Computed values

zinc silicon nitride [R3m] (+1.5% biaxial strain in (0001), no Poisson relaxation) was studied in HSE06@PBE, where its computed minimum direct band gap equals 2.001 eV. Within GGA-PBE, Ga₃P₂Sb [I4̄m2] is found to have a computed minimum direct band gap of 0.334 eV. When Ga3P2Sb (alloy, F-43m) is measured, the band gap is 1.65 eV (film). Within optB88-vdW, chalcopyrite LiGaTe2 [I-42d] (at 0.5 GPa) is found to have a computed minimum direct band gap of 1.730 eV. When LiGaTe2 (chalcopyrite, I-42d) at ambient pressure is measured, the band gap is 2.31 eV. ZnTe [F-43m] was studied in HSEsol, where its computed minimum direct band gap equals 2.121 eV. When ZnTe (F-43m) is measured, the band gap is 2.39 eV (2 K). Within GW (G₀W₀@PBEsol), aluminum nitride is found to have a computed minimum direct band gap of 5.764 eV. As measured, it has a band gap of 6.2 eV (adamantine, 300 K). zinc-blende AlP [F-43m] (at 6 GPa) was studied in GW (G₀W₀@LDA), where its computed minimum direct band gap equals 4.562 eV. When AlP (F-43m) at ambient pressure is measured, the smallest direct gap is 3.62 eV (experimental value from Madelung's handbook). Within GLLB-SC, antifluorite lithium sulfide is found to have a computed minimum direct band gap of 7.041 eV. Within PBE0, rock-salt cesium chloride [Fm3̄m] is found to have a computed minimum direct band gap of 7.088 eV. When CsCl (Pm-3m) is measured, the band gap is 8.3 eV. silicon pyrophosphate [P6₃/m] (+2% biaxial strain in (0001), no Poisson relaxation) was studied in LDA, where its computed minimum direct band gap equals 5.757 eV. Within GGA-PBEsol, MgZn₂O₃ [R3] (+2.4% biaxial strain in (0001), no Poisson relaxation) is found to have a computed minimum direct band gap of 1.343 eV. As measured, MgZn2O3 (alloy, P63mc) has a band gap of 3.99 eV (film, optical transmission). beryllium sulfide [F4̄3m] (using the BeSe cell parameters) was studied in revTPSS, where its computed minimum direct band gap equals 4.688 eV. Within GW (G₀W₀@PBEsol), TiPdSi [F-43m] is found to have a computed minimum direct band gap of 2.006 eV. Within PBE0, xenotime-type lutetium arsenate is found to have a computed minimum direct band gap of 6.393 eV. SiGe₅N₈ [Pm] ((001) in-plane biaxial strain of +1%) was studied in HSE06@PBE, where its computed minimum direct band gap equals 4.011 eV. RbKTiCl₆ [F4̄3m] (uniaxial [001] strain of -0.5%) was studied in GGA-PBEsol, where its computed minimum direct band gap equals 2.093 eV. Within HSE06@PBE, InAl₂N₃ [I4̄m2] is found to have a computed minimum direct band gap of 2.914 eV. Within HSE06@PBE, Ca2BeN2 [I4/mmm] is found to have a computed minimum direct band gap of 2.240 eV. Within PW91, the (112̄0) face of InGaS₃ [R3c] (slab thickness = 9.7 Å) is found to have a computed minimum direct band gap of 0.915 eV. Measurements on bulk InGaS3 (P61) find a band gap of 2.73 eV (imaging spectroscopic ellipsometry). Within GLLB-SC, cooperite (platinum(II) sulfide) (uniaxial [001] strain of +1%) is found to have a computed minimum direct band gap of 1.225 eV. In the lab, unstrained PtS (tetragonal, B17, P42/mmc) shows an optical gap of 0.8 eV (polycrystal). Within r²SCAN, Al₄P₃N [R3m] is found to have a computed minimum direct band gap of 0.893 eV. Within PBE+D3, rock-salt sodium fluoride [Fm3̄m] (uniaxial [111] strain of -1%) is found to have a computed minimum direct band gap of 6.445 eV. Experimentally, unstrained NaF (Fm-3m) has a band gap of 11.0 eV. Within GGA-PBEsol, tetragonal barium peroxide ((001) in-plane biaxial strain of -1.2%) is found to have a computed minimum direct band gap of 2.151 eV. GeSiC2 [P-4m2] (-1% uniaxial strain along [001]) was studied in HSE06@PBE, where its computed minimum direct band gap equals 2.618 eV. Within GW (G₀W₀@PBE), zinc selenide is found to have a computed minimum direct band gap of 2.363 eV. When ZnSe (F-43m) is measured, the band gap is 2.8 eV (bulk). Within HSEsol, Ba₂InPO₆ [P4/mmm] (using the Ba₂InVO₆ cell parameters) is found to have a computed minimum direct band gap of 2.789 eV. Within GGA-PBEsol, KYO₂ [R3̄m] (using the KLaO₂ cell parameters) is found to have a computed minimum direct band gap of 3.243 eV. Within LDA, cadmium indium selenide [I4̄] (using the CdGa₂Se₄ cell parameters) is found to have a computed minimum direct band gap of 0.629 eV. In the lab, unstrained CdIn2Se4 (β, I-4) shows a smallest direct gap of 1.49 eV (absorption edge). titanium dioxide(B) (uniaxial [001] strain of +3.6%) was studied in HSE, where its computed minimum direct band gap equals 4.411 eV. In the lab, unstrained TiO2 (anatase, I41/amd) shows a smallest direct gap of 3.98 eV (experiment quoted from earlier work). Within HSE, In₃AlP₄ [P3m1] is found to have a computed minimum direct band gap of 1.983 eV. Measurements on In3AlP4 (alloy, P63mc) find a band gap of 2.05 eV (nanostructure, 300 K, cathodoluminescence). hafnium titanate [Pmmn] was studied in GGA-PBEsol, where its computed minimum direct band gap equals 2.247 eV. Within GW (G₀W₀@PBE), cubic KBH4 [F-43m] (+2% uniaxial strain along [110], other dimensions held) is found to have a computed minimum direct band gap of 9.522 eV. Within HSE06@PBE, Pb₂CdCl₆ [I4/mmm] is found to have a computed minimum direct band gap of 3.697 eV.